DD-r2SCANH+SOC run on LiAgPbF6 in P312 finished: computed smallest direct gap = 4.692 eV
HSE06 run on MgZnSSe in Pmm2, +2% biaxial strain in the (001) plane finished: computed smallest direct gap = 3.101 eV, energy relative to the unstrained cell = 3.543 meV/atom, mean in-plane stress, positive in tension = 1.301 GPa
PBEsol+U run on MgLa2ZrO6 in C2/m finished: computed smallest direct gap = 4.223 eV
WC run on Cs4Mg2Cd2Sb3As in Fmm2, external pressure of 2 GPa finished: computed smallest direct gap = 0.460 eV
r2SCAN run on Al3BN3P in P3m1, in the Ga3BN3P lattice finished: computed smallest direct gap = 1.508 eV
HSEsol run on AlB4N5 in Imm2, (001) in-plane biaxial strain of +1% finished: computed smallest direct gap = 4.558 eV
sX-LDA run on TlBr in P63/mmc, (10-10)-oriented surface, film 11.6 angstroms in thickness finished: computed smallest direct gap = 2.832 eV; vs lab value: bulk TlBr (Pm-3m): smallest direct gap 3.05 eV (optical)
DSH run on C6Cl4O2 in P21/c, (001) in-plane biaxial strain of +1.5% finished: computed smallest direct gap = 4.475 eV
r2SCAN run on AgCdAsS4 in I-4, in the AgZnAsS4 lattice finished: computed smallest direct gap = 1.935 eV
HSE06 run on LiTaPtCd in F-43m finished: computed smallest direct gap = 1.579 eV
HISS run on TeSe2 in R-3m, sheet, 3 layers finished: computed smallest direct gap = 1.121 eV
HSE06 run on Ag3Cd2BiO6 in C2/m, (010)-oriented surface, film 5.1 angstroms in thickness finished: computed smallest direct gap = 1.232 eV